Calculated properties

Within a calculation of Ce³⁺'s light (r²SCAN+U ΔSCF and a learned potential's force constants), CN6Si4Y2 in P2_1/c (site: Y2) is found to have a bandwidth of each component of the Ce³⁺ emission doublet at 300 K of 288 meV.